Calculated properties

[r2SCAN meta-GGA] DyNi3Al9 (space group No. 155): Drude plasma frequency = 3.37 eV, rms electron group velocity at EF = 6.50 ×10⁵ m/s, figure of merit ρ0λ = 28.9 ×10⁻¹⁶ Ω m², min. plasma freq. = 3.16 eV, maximum plasma frequency = 3.47 eV, resistivity × MFP along the best axis = 27.3 ×10⁻¹⁶ Ω m²
[r2SCAN meta-GGA] V3FeRu4 (space group No. 166): ε2^inter(3 eV) = 38, ε2^inter(5 eV) = 11
[SevenNet-l3i5 (machine-learned potential)] Mg2RuPtCu4 (space group No. 139): lowest Γ-point phonon frequency excluding acoustic modes (imaginary reported as negative) = 26.85 cm^-1
[r2SCAN meta-GGA] LiGeTaO5 (space group No. 15): lowest Γ-point phonon frequency excluding acoustic modes (imaginary reported as negative) = -50.68 cm^-1, mean electronic dielectric constant ε∞ = 3.821, n_avg (long-wavelength limit, mean over directions) = 1.955
[PBEsol+D3(BJ)] Hg3PbTe4 (space group No. 215): volume per atom = 36 Å³ per atom
[r2SCAN+rVV10] CoGaSb2 (space group No. 64): density ρ = 7.90 g/cc, energy above the convex hull of competing phases = 245 meV/atom, crystal binding energy relative to isolated atoms = 3.34 eV/atom, total density of states (TDOS) at EF = 0.56 per eV per atom
[r2SCAN+rVV10] BaSn2Bi (space group No. 63): unscreened Drude plasma energy = 4.39 eV, minimum Drude plasma frequency over polarization directions = 3.01 eV, lowest volume plasmon energy Ep = 11.41 eV, plasmonic quality factor −ε1/ε2 at 633 nm = 0.59, total solar absorptance of an opaque surface = 33 %, luminous transmittance of a 10 nm thick film = 26 %
[HSE06 hybrid DFT] Na2TiTeO6 (space group R3), -0.8% biaxial strain in the (0001) plane: lattice strain Δd/d0 of the (0001) planes = 0.459 %
[HSE06 hybrid DFT] BaScP2O8 (space group P-3m1): density of electronic states g(E) within roughly 0.4 eV on either side of the Fermi level = 0.575 states/eV per atom
[r2SCAN+rVV10] C9H6N6 (space group No. 2): volume per atom = 10 Å³ per atom; vs observed: volume = 10.11 Å³/atom (173 K, diffraction)
[PET-MAD-S 1.6 (machine-learned potential)] CaSnTe2 (space group No. 123): volume per atom = 32 Å³ per atom
[r2SCAN meta-GGA] MoCrAs2P2 (space group No. 8): formation energy = -0.3 eV/atom
[r2SCAN meta-GGA] Y4AlSi4 (space group No. 12): Y 4d PDOS at EF (states/eV/Y atom) = 0.67, Al 3p PDOS at EF (states/eV/Al atom) = 0.13, Si 3p PDOS at EF (states/eV/Si atom) = 0.20
[r2SCAN meta-GGA] amorphous Si62P17B16Y5 oxide (remark: a learned potential made the glass): ε(0) = 4.26
[SevenNet-l3i5 (machine-learned potential)] Ge4SSe2Te (space group No. 10), at 6 GPa: volume per atom = 21 Å³ per atom
[r2SCAN meta-GGA] HgMoO4 (space group No. 15), +2.4% uniaxial strain along [100]: strain averaged over the two transverse directions = -1.433 %
[r2SCAN meta-GGA] half-Heusler LiInSn (space group No. 216), neutral Li-site vacancy (V_Li), Li-rich: unrelaxed defect formation energy = 0.56 eV
[r2SCAN meta-GGA] SrCoS2O8 (space group No. 12), on the lattice of BaCoS2O8: lowest Γ-point phonon frequency excluding acoustic modes (imaginary reported as negative) = -40.47 cm^-1
[r2SCAN+rVV10] MoSeS (space group No. 187): E_above_hull = 13 meV/atom, crystal binding energy relative to isolated atoms = 4.79 eV/atom, density ρ = 5.93 g/cc
[r2SCAN meta-GGA] NdCo9Si2 (space group I41/amd): D(EF) = 0.70 per eV per atom
[r2SCAN and r2SCAN+rVV10] Cs2Hg3I8·H2O (space group Cm): ε(0) = 9
[r2SCAN's bands fitted to HSE06's (with spin-orbit coupling)] Mg2HgTe3 (space group Cc): energy gap Eg of the band structure used, at the HSE06+SOC level = 1.80 eV
[r2SCAN+rVV10] UO(P2O7) (space group No. 12): Vzz(U) = -59.9 ×10²¹ V/m², quadrupole asymmetry parameter for uranium = 0.74
[r2SCAN+rVV10] Ag2HgGeSe4 (space group No. 82): density ρ = 6.39 g/cc, energy above the convex hull of competing phases = 16 meV/atom, crystal binding energy relative to isolated atoms = 2.97 eV/atom
[r2SCAN meta-GGA] SrPt3As (space group No. 99): ε2^inter(3 eV) = 9.7, ε2^inter(5 eV) = 5.7
[r2SCAN+rVV10] RbSc5Te8 (space group No. 12): computed direct band gap with SOC = 0.54 eV
[HSE06+D3(BJ)] As (space group No. 12): computed Eg = 0.0 eV; vs observed: As (Cmce): band gap = 0.29 eV (quoted from a scanning tunnelling study)
[r2SCAN and r2SCAN+rVV10] K2MgCl4 (space group No. 139): wavenumber of the highest-lying longitudinal polar phonon = 369 cm^-1
[r2SCAN meta-GGA] Y3MgIr2PtZn2 (space group No. 38): elastic stiffness constant C44 = 35.5 GPa, elastic stiffness constant C55 = 50.0 GPa, elastic stiffness constant C66 = 50.6 GPa
[r2SCAN+rVV10 shifted to the HSE06 gap] C10H12O4N2 (space group No. 2): zero-frequency electronic refractive index = 1.71, ε∞ = 2.94, refractive index n (λ = 589 nm) = 1.75, Δn (long-wavelength limit) = 0.307, Δn at 589 nm = 0.336, Abbe number (νd) = 32
[HSE06 hybrid DFT] TiSnSe (space group P4/nmm): computed Eg = 0.0 eV
[DFT-LDA] Ge3Si2C (space group No. 119), at 5 GPa: volume per atom = 17 Å³ per atom